{"formula": "CoBa2LiH6", "sg": "P-3m1", "xc": "r²SCAN", "absolute value of eQV_zz/h at the barium nucleus [MHz]": 39.2, "highest Ba NQR frequency [MHz]": 19.6, "EFG tensor eigenvalue V_zz for Co [×10²¹ V/m²]": 0.093, "electric field gradient asymmetry η at the cobalt nucleus": 0.21, "absolute value of eQV_zz/h at the cobalt nucleus [MHz]": 0.943, "highest Co NQR frequency [MHz]": 0.201}
{"formula": "CaPdAgAu", "sg": "I-4m2", "xc": "r²SCAN", "absolute value of eQV_zz/h at the palladium nucleus [MHz]": 112, "highest Pd NQR frequency [MHz]": 33.7, "EFG tensor eigenvalue V_zz for Ag [×10²¹ V/m²]": -11.7, "electric field gradient asymmetry η at the silver nucleus": 0.00}
{"formula": "SnGaMn", "sg": "I4/mmm", "case": "(0 0 1) slab, 12.2 Å thin film", "xc": "LDA", "DOS within ~0.2 eV of E_F [states/eV per atom]": 0.930, "spin polarisation near the Fermi level [%]": -11.51, "maximum local spin moment [μ_B]": 2.074}
{"formula": "O3-lithium cobalt oxide", "case": "600 K", "xc": "r²SCAN+U", "lattice thermal conductivity along the a axis within a single 100 nm grain [W/m-K]": 14, "intragranular κ_lat along the b axis (grain size 100 nm) [W/m-K]": 14, "κ_L along c in a single 100 nm grain [W/m-K]": 2.9}
{"formula": "Al16Co7Sc6", "sg": "Fm-3m", "xc": "r²SCAN", "11 component of the elastic stiffness tensor in Voigt notation [GPa]": 225, "12 component of the elastic stiffness tensor in Voigt notation [GPa]": 84.2, "44 component of the elastic stiffness tensor in Voigt notation [GPa]": 106}
{"formula": "glassy Ge0.3As0.13Se0.26S0.31", "xc": "r²SCAN", "remark": "a learned potential made the glass", "total dielectric constant (electronic + ionic)": 9.347}
{"formula": "GaZrPd2", "sg": "Pmmn", "xc": "r²SCAN", "mean atoms-in-molecules (AIM) charge on Pd [e]": -0.83, "mean atoms-in-molecules (AIM) charge on Zr [e]": 1.69, "mean atoms-in-molecules (AIM) charge on Ga [e]": -0.03}
{"formula": "PtMn2Zr6", "sg": "Immm", "xc": "r²SCAN", "total magnetic moment per atom [μB per atom]": 0.26}
{"formula": "TiBa3P3", "sg": "Cmce", "xc": "r²SCAN+rVV10", "EFG tensor eigenvalue V_zz for Ti [×10²¹ V/m²]": -1.93, "electric field gradient asymmetry η at the titanium nucleus": 0.26, "absolute value of eQV_zz/h at the titanium nucleus [MHz]": 11.6, "highest Ti NQR frequency [MHz]": 2.46}
{"formula": "VMo6", "sg": "R-3m", "xc": "r²SCAN", "optical absorption per unit volume of a small spherical particle in water between 400 and 700 nm [μm²/μm³]": 9.3, "optical absorption per unit volume of a small spherical particle in water between 700 and 1350 nm [μm²/μm³]": 3.8}
{"formula": "Ni2H", "sg": "P-3m1", "case": "(10-10) surface, 10.9 Å film", "xc": "HSE06", "remark": "doubtful", "work function φ [eV]": 3.44}
{"formula": "hexagonal MoTe2(0001) with a monoclinic Nb2O5(001) overlayer", "xc": "r²SCAN+rVV10", "work of separation per unit area [J/m2]": 0.254, "shortest nearest-neighbor distance across the interface [Å]": 3.14, "interface dipole Δ [eV]": 0.188}
{"formula": "ZrHfN2I2", "sg": "Pmm2", "xc": "r²SCAN+rVV10", "energy above the hull (EAH) [meV atom⁻¹]": 1, "cohesive energy E_c [eV/atom]": 5.87, "density ρ [g/cm3]": 6.36, "E_form (SOC) [eV/atom]": -1.664}
{"formula": "In5PAs4", "sg": "Imm2", "xc": "MGGAC", "calculated band gap E_g [eV]": 1.12}
{"formula": "Al3ZnPd", "sg": "Cmce", "xc": "r²SCAN", "ΔH_f [eV/atom]": -0.30}
{"formula": "zinc oxide (ZnO)", "sg": "R3m", "xc": "r²SCAN", "remark": "without LO-TO splitting", "maximum zone-center phonon frequency (no LO-TO splitting) [cm⁻¹]": 557, "experimental value": "ZnO (P63mc): highest zone-centre phonon = 552 cm⁻¹ (the silent B1 mode, at 10 K, by inelastic neutron scattering, on a single crystal)"}
{"formula": "Pd6Zn2B", "sg": "Fm-3m", "xc": "r²SCAN", "interband imaginary permittivity ε″ at 3 eV": 8.6, "interband imaginary permittivity ε″ at 5 eV": 5.9}
{"formula": "4H-Ge", "sg": "P63/mmc", "case": "+4.5% shear strain between [0001] and [11-20]", "xc": "GGA-PBEsol", "ΔE vs. the undeformed cell [meV atom⁻¹]": 5.672, "τ [GPa]": 1.769}
{"formula": "Sr3SeF3", "sg": "R-3", "xc": "r²SCAN shifted to the HSE06 gap", "calculated optical absorption onset relative to E_g [eV]": 0.27, "optical absorption edge at 10 μm⁻¹ (direct transitions only) [eV]": 1.60, "photovoltaic efficiency limit of a 0.5 μm film from direct optical transitions [%]": 24.1}
{"formula": "ZrY5As6", "sg": "C2/m", "xc": "r²SCAN", "ħω_p (intraband, unscreened) [eV]": 3.23, "smallest principal Drude plasma energy ħω_p [eV]": 3.11, "lowest plasmon frequency [eV]": 0.85, "optical transparency window width ΔE above the plasmon [eV]": 0.00, "α_s (opaque sample) [%]": 62, "VLT (10 nm film) [%]": 35}
{"formula": "CdSe", "sg": "Fm-3m", "xc": "r²SCAN", "remark": "without LO-TO splitting", "maximum zone-center phonon frequency (no LO-TO splitting) [cm⁻¹]": 91, "experimental value": "CdSe (wurtzite, P63mc): zone-centre TO phonon = 164 cm⁻¹ (A1)"}
{"formula": "RhPt5", "sg": "C2/m", "xc": "PET-OMat-S (machine-learned potential)", "ΔH_f [eV/atom]": -0.01}
{"formula": "MoCrAlO6", "sg": "P4_2nm", "xc": "HSE06", "calculated minimum direct band gap [eV]": 2.32}
{"formula": "orthorhombic CaSc2O4(100) with a hexagonal Zr(0001) overlayer", "xc": "r²SCAN+rVV10", "remark": "this method failed a lab check: work of separation", "work of separation per unit area [J/m2]": 1.64}
{"formula": "Zn3Au2PtHf3", "sg": "P-62m", "xc": "r²SCAN", "shortest Pt–Zn distance [Å]": 2.60, "shortest Au–Zn distance [Å]": 2.66, "shortest Hf–Pt distance [Å]": 2.78}
{"formula": "C16H8F4N2S2", "sg": "P2_1/c", "case": "N vacancy, host decomposition products as atomic reservoirs", "xc": "r²SCAN+rVV10 with HSE06 band edges", "E_form (E_F at midgap) [eV]": 1.67}
{"formula": "glassy Ge0.15Te0.08Se0.77", "xc": "r²SCAN with HSE06's shift", "remark": "a learned potential made the glass", "refractive index (1550 nm)": 2.704}
{"formula": "Au3RhTiHf", "sg": "P4mm", "case": "1/1 superlattice", "xc": "r²SCAN+rVV10", "DOS within ~0.4 eV of E_F [states/eV per atom]": 0.575}
{"formula": "Mg5SeS4", "sg": "I4/mmm", "case": "H interstitial, growth conditions giving the lowest defect formation energy", "xc": "r²SCAN with HSE06 band edges", "defect formation energy ΔH_D,q (q = +1, E_F = E_V) [eV]": 0.19, "defect formation energy ΔH_D,q (q = -1, E_F = E_V) [eV]": 5.66}
{"formula": "monoclinic Al2O3(100) with a chalcopyrite MgGeAs2(100) overlayer", "xc": "r²SCAN+rVV10", "work of separation per unit area [J/m2]": 0.48, "shortest nearest-neighbor distance across the interface [Å]": 2.02, "interface dipole Δ [eV]": 0.19}
{"formula": "tetragonal CuInSe2(101) with a monoclinic InTaO4(010) overlayer, lattice match 2", "xc": "r²SCAN+rVV10", "work of separation per unit area [J/m2]": 0.647, "shortest nearest-neighbor distance across the interface [Å]": 1.96, "interface dipole Δ [eV]": 0.0426}
{"formula": "silver chromium diselenide (AgCrSe2)", "sg": "R3m", "xc": "r²SCANh", "calculated minimum direct band gap [eV]": 1.93, "calculated E_g (with SOC) [eV]": 1.17, "density ρ [g/cm3]": 6.23, "energy relative to the most stable decomposition products [meV atom⁻¹]": -20, "experimental value": "band gap = 0.5 eV (ordered layered phase, single crystal, optical conductivity from reflectivity); AgCrSe2 (R3m): smallest direct gap = 0.84 eV (film, 100 nm, optical absorption edge)"}